Simulation summary

Task: estimate the r²SCAN result for the rubidium promethium samarium oxide Rb3Pm2SmO6 [#12] (remark: 4f levels left out).
Answer: calculated band gap 3.9 eV

Task: estimate the G0W0 with spin-orbit coupling result for the cadmium zinc selenide Cd2ZnSe3 [#44].
Answer: calculated band gap 1.8 eV
As measured, Cd2ZnSe3 (alloy, P63mc) has a band gap of 1.99 eV (295 K, photoluminescence).